Q: What does r²SCAN with HSE06 band edges give for Pr_La in layered perovskite BaLa₂In₂O₇ (at the allowed chemical potentials that minimize its formation energy)?
A: The charge-state 0 formation energy (EF at the VB maximum) is -0.03 eV.

Q: What does DFT (r2SCAN) give for the (211) surface of Sr₃Ir₄Sn₄ (space group I-43m) (top layer Sn, then 2 Sn and, on the other side, top layer SrIrSn, then 2 Ir)?
A: The γ_avg is 1.12 J m⁻² and the half the trace of the mean surface stress tensor (tensile positive) is 1.3 N/m.

Q: What does DFT (r2SCAN) give for GaNb3(PO4)6 (space group R3) (at 300 K)?
A: The third-order force as a percentage of the second-order force for classical thermal displacements is 13.

Q: What does r²SCAN+rVV10 with HSE06 band edges give for the hexagonal TiSe (10-10)/monoclinic CaTiSiO₅ (100) interface (remark: this method failed a lab check: a barrier's change between two metals on one substrate)?
A: The electron injection barrier is 0.40 eV and the hole injection barrier is 4.34 eV.

Task: estimate the DFT (r2SCAN) result for BaAg6Zn6 (space group Immm).
Answer: unscreened Drude ħω_p 5.66 eV, lowest principal unscreened plasma frequency 5.46 eV, lowest-energy plasmon 9.02 eV, −ε1/ε2 at 633 nm 1.2, αs (opaque sample) 24 % and fraction of daylight transmitted by a 10-nm-thick film 29 %

Q: What does AM05 give for In substituting for Ni in Ni3Si (space group Pm-3m) (1 in 24)?
A: The average DOS within approximately ±0.4 eV of the Fermi level is 0.500 states/eV per atom.

Q: What does r²SCAN, quasi-harmonic to first order give for Ca₃MgAl₆O₁₃ (space group R3m)?
A: The r²SCAN orientation-averaged coefficient of linear thermal expansion at 300 K is 2.2 ppm/K, the average linear thermal expansion coefficient from 300 to 1000 K calculated with r2SCAN is 3.8 ppm/K, the average Grüneisen parameter at 300 K (r2SCAN) is 0.33 and the αV BT (300 K, r²SCAN) is 0.65 MPa/K.

Q: What does r²SCAN+rVV10 give for Rb₃Sc₃US₈ (space group R-3m)?
A: The average electron effective mass is 8.60 m_e.

Task: estimate the DFT (r2SCAN) result for Mg₃RhAl₃Ge₂ (space group P-62m).
Answer: average Bader volume of Mg 6.2 Å³, average Bader volume of Rh 36.7 Å³, average Bader volume of Al 10.0 Å³ and average Bader volume of Ge 35.2 Å³

Task: estimate the SevenNet-0 (machine-learned potential) result for Ga_Ti (q = 0) in TiGa₆ (space group P6₃/mmc) (in the gallium-rich limit, using a cell of 28 atoms).
Answer: formation energy E_f 0.70 eV

Q: What does DFT (r2SCAN) give for Au₅Sb (space group C2/m)?
A: The interband contribution to ε2 at 0.5 eV is 67, the interband contribution to ε2 at 0.75 eV is 52, the interband contribution to ε2 at 1 eV is 37, the interband contribution to ε2 at 1.25 eV is 30, the interband contribution to ε2 at 1.5 eV is 28 and the interband contribution to ε2 at 2 eV is 21.

Q: What does a model fitted to full electron-phonon transport (PBEsol, on bands fitted to HSE06's, with spin-orbit coupling) give for Be2Si2Sb3P (space group C2)?
A: The maximum p-type power factor (direction-averaged, from a model fitted to full matrix elements) is 29 μW/(cm K²) and the highest direction-averaged electron power factor (PF), modelled by a fit to full matrix elements is 21 μW/(cm K²).

Q: What does hybrid DFT (HSE06) give for orthorhombic CuTe?
A: The calculated E_gap with SO coupling is 0.00 eV.

Task: estimate the HSE06 + spin-orbit coupling result for In0.1875Ga0.8125As/GaAs0.875Sb0.125 on InP(001).
Answer: barrier height for electrons going from In₀.₁₈₇₅Ga₀.₈₁₂₅As to GaAs₀.₈₇₅Sb₀.₁₂₅ 0.093 eV, barrier height for holes going from In₀.₁₈₇₅Ga₀.₈₁₂₅As to GaAs₀.₈₇₅Sb₀.₁₂₅ -0.150 eV, calculated band gap of In₀.₁₈₇₅Ga₀.₈₁₂₅As 0.626 eV and calculated band gap of GaAs₀.₈₇₅Sb₀.₁₂₅ 0.569 eV

Task: estimate the SevenNet-l3i5 (machine-learned potential) result for AgNi (space group P4/mmm).
Answer: bulk modulus K 133 GPa

Q: What does r²SCAN+rVV10 give for 4H-SnS2 (space group P63mc)?
A: The calculated Eg^dir is 1.85 eV and the calculated E_gap with SO coupling is 1.56 eV.
In experiments on it, the band gap is 2.22 eV (4-layer polytype, optical absorption). In experiments on SnS2 (P-3m1), the smallest direct gap is 2.88 eV (optical measurement).